Ni7GeSb2P2 (space group I4/mmm), Al substituting for Ge, 1 in 4 | r2SCAN+SOC | DOS within ~0.4 eV of E_F: 0.398 states/eV per atom
Ag3ZrSe4 (space group Amm2) | optB88-vdW | DOS within ~0.4 eV of E_F: 0.384 states/eV per atom
Mo3VSe6Te2 (space group Cm), W replacing Mo (W_Mo) (next to 6 Se), 1 in 6 | r2SCAN+D3(BJ) | DOS within ~0.4 eV of E_F: 0.443 states/eV per atom
Ag9Zn2Ga (space group P4/mmm), In replacing Zn (In_Zn), 1 in 4 | optB86b-vdW | DOS within ~0.4 eV of E_F: 0.303 states/eV per atom
HfCu2Si2 (space group I4/mmm), Zn replacing Si (Zn_Si), 1 in 10 | HSE12s | DOS within ~0.4 eV of E_F: 0.181 states/eV per atom
Nb5Sn (space group P2/m) | WC | DOS within ~0.4 eV of E_F: 0.869 states/eV per atom
Ti6PdAu (space group Pm-3), neutral vacancy on the Pd sublattice (V_Pd), 32-atom cell | optB88-vdW | DOS within ~0.4 eV of E_F: 1.266 states/eV per atom
Ta16AgAu (space group C2/m) | HISS | DOS within ~0.4 eV of E_F: 0.624 states/eV per atom
PtNiSi2 (space group Pm), +0.8% biaxial strain in the (001) plane | GGA-PBEsol | DOS within ~0.4 eV of E_F: 0.277 states/eV per atom | strain energy per atom: 1.481 meV per atom | mean in-plane normal stress in the tension-positive convention: 2.252 GPa
NbRh (space group P2/m), Ti replacing Nb (Ti_Nb) (site 1 of 2), 1 in 12 | GGA-PBEsol | DOS within ~0.4 eV of E_F: 0.889 states/eV per atom
MoSi2-type Ti2Pd (space group I4/mmm), As replacing Pd (As_Pd), 1 in 9 | GAM | DOS within ~0.4 eV of E_F: 0.856 states/eV per atom
RuIrNi4Al2C (space group P4/mmm) | r²SCAN | DOS within ~0.4 eV of E_F: 0.609 states/eV per atom
K2NbRuO6 (space group Fm-3m), neutral K vacancy, 30-atom cell | r2SCAN+rVV10 | DOS within ~0.4 eV of E_F: 0.456 states/eV per atom
PtPd2Mg (space group P4/mmm) | GGA-PBEsol | DOS within ~0.4 eV of E_F: 0.821 states/eV per atom
4H(a)-TaSe2, O replacing Se (O_Se) (site 3 of 4), 3.12% O | r2SCAN+rVV10 (remark: doubtful: the cells may differ in a second way, such as a distortion that only some of them made, so their differences needn't come from the stated change) | DOS within ~0.4 eV of E_F: 0.591 states/eV per atom
CrSe2 (space group Pa-3) | r²SCAN | DOS within ~0.4 eV of E_F: 0.365 states/eV per atom | spin polarisation in the vicinity of the Fermi level: 35.11 % | largest on-site spin moment: 2.843 μ_B
AlB2-type ZrB2 (space group P6/mmm), Pb substituting for Zr, 1 in 8 | GGA-PBEsol | DOS within ~0.4 eV of E_F: 0.153 states/eV per atom
FeB-type TiB, Pb replacing Ti (Pb_Ti), 6.25% Pb | r2SCAN+SOC | DOS within ~0.4 eV of E_F: 0.444 states/eV per atom
D024 TiPt3, Cd replacing Pt (Cd_Pt) (site 1 of 2), 1 in 24 | MS0 | DOS within ~0.4 eV of E_F: 0.522 states/eV per atom
Hf2InTe4 (space group P2/m) | r²SCAN | DOS within ~0.4 eV of E_F: 0.419 states/eV per atom
tetragonal La3Ni2O7 | r2SCAN-L | DOS within ~0.4 eV of E_F: 0.163 states/eV per atom | spin polarisation in the vicinity of the Fermi level: 26.48 % | largest on-site spin moment: 1.248 μ_B [expt.: La3Ni2O7 (Cmcm): ordered moment 0.66 μB (powder, for Ni, 4 K, muon spin rotation)]
Ti4Ni2Al5 (space group P2/m) | GGA-PBEsol | DOS within ~0.4 eV of E_F: 0.676 states/eV per atom | Hill-averaged shear modulus G_H: 76.18 GPa | VRH Young's modulus: 189.9 GPa | maximum phonon frequency at Γ (simulation cell): 378.3 1/cm | Poisson's ratio (Hill): 0.246 | polycrystalline longitudinal elastic wave velocity v_l: 7.151 km/s
MgRhCu2 (space group P4/mmm), neutral vacancy on the Mg sublattice (V_Mg), 32-atom cell | HSE | DOS within ~0.4 eV of E_F: 0.390 states/eV per atom
ScAl2Si (space group I-4m2), Pb replacing Si (Pb_Si), 20% Pb | mBEEF | DOS within ~0.4 eV of E_F: 0.352 states/eV per atom